antiperovskite Ca3PbO in Pm-3m, (100) slab, terminated by half a layer of Ca2O, with CaPb beneath by r²SCAN (remark: The ionisation energy lies outside the usual range, so it may be wrong) -> work function Φ 1.85 eV; vs experiment: Ca3PbO (Pm-3m): work function = 3.5 eV (single crystal, (001) face, UPS)
CaPtF6(01-12) [R-3] contacted by Au(111) [Fm-3m] by r2SCAN+rVV10 with HSE06 band edges (remark: this method failed a lab check: a barrier's change between two metals on one substrate) -> n-SBH 0.782 eV, p-SBH 3.86 eV
tetragonal Ti-Rh-Pt compound TiRhPt6 in P4/mmm by r²SCAN -> ωp 3.29 eV, rms band velocity at the Fermi level 2.42 ×10⁵ m/s, electrical resistivity times electron MFP 12.4 ×10⁻¹⁶ Ω m², smallest intraband plasma frequency 3.11 eV, plasma frequency along the direction where it is highest 3.60 eV, resistivity × MFP along the best axis 10.3 ×10⁻¹⁶ Ω m²
rhombohedral cesium metaborate (CsBO2) in R-3c by r²SCAN -> rms vibrational amplitude of cesium along a single axis at T = 298 K 0.165 angstrom, rms vibrational amplitude of boron along a single axis at T = 298 K 0.143 angstrom, rms vibrational amplitude of oxygen along a single axis at T = 298 K 0.164 angstrom